Reported measurements

TaMn2 (C14, P63/mmc, Z = 4) was studied experimentally, and its unit cell volume equals 162.7 Å³.
As measured, MgPdSb (filled zincblende type, F-43m, Z = 4) is found to have a unit cell volume of 248 Å³.
U2AsN2 (P-3m1, Z = 1, X-ray diffraction) was studied experimentally, and its unit cell volume equals 85.72 Å³.
RbAlF4 (Pmmn, 24 atoms per cell, diffraction) was studied experimentally, and its unit cell volume equals 324.3 Å³.